Computed values

ordered AlP₀.₅As₀.₅ (space group #115) / PET-OMAD-S (machine-learned potential) / lowest optical phonon at the zone centre (negative if imaginary) 108.4 cm⁻¹ / mean linear thermal expansion coefficient at 300 K 3.626 10⁻⁶/K / mean Grüneisen parameter at 300 K 0.500 / heat capacity at constant pressure at 300 K 43.02 J/(mol K) / entropy at 298.15 K 50.06 J/(mol K)
PtS (space group #131), 5 GPa / PET-OMAD-S (machine-learned potential) / lowest optical phonon at the zone centre (negative if imaginary) 105.8 cm⁻¹ / mean linear thermal expansion coefficient at 300 K 4.233 10⁻⁶/K / thermal expansion coefficient across the c axis at 300 K 6.820 10⁻⁶/K / thermal expansion coefficient along the c axis at 300 K -0.942 10⁻⁶/K / mean Grüneisen parameter at 300 K 0.833 / heat capacity at constant pressure at 300 K 43.18 J/(mol K) [experiment: PtS (P42/mmc) at ambient pressure: heat capacity = 43.4 J/(mol K) (298.15 K, evaluated table of thermochemical data)]
marcasite FeTe2 (space group Pnnm) / PET-OMAD-S (machine-learned potential) / lowest optical phonon at the zone centre (negative if imaginary) 102.6 cm⁻¹ / mean linear thermal expansion coefficient at 300 K 9.582 10⁻⁶/K / mean Grüneisen parameter at 300 K 1.563 / heat capacity at constant pressure at 300 K 71.25 J/(mol K) / entropy at 298.15 K 97.56 J/(mol K) [experiment: heat capacity = 17.621 cal/(mol K) (ε, 298 K), standard entropy = 100.2 J/(mol K) (298.15 K, calorimetry)]
CdZn₂Se₃ (space group #119) / PET-OMAD-S (machine-learned potential) / lowest optical phonon at the zone centre (negative if imaginary) 48.31 cm⁻¹ / mean linear thermal expansion coefficient at 300 K 7.517 10⁻⁶/K / mean Grüneisen parameter at 300 K 0.795 / heat capacity at constant pressure at 300 K 143.70 J/(mol K) / entropy at 298.15 K 232.62 J/(mol K)